DFT results

Compound	Space group	experimental value	Method	Average volume per atom [A^3/atom]
Y8GeTe3Se3	R-3m	-	r2SCAN+rVV10	27.5
hexagonal mercury monoxide	-	HgO (Imm2): volume 16.13 Å³/atom (diffraction)	r2SCAN+D4	16.4
Cs2ThI6	Fm-3m, cubic	-	MS-B86bl	59.3
Zr5Zn	P4/mmm, tetragonal	-	PET-MAD-S 1.6 (machine-learned potential)	21.9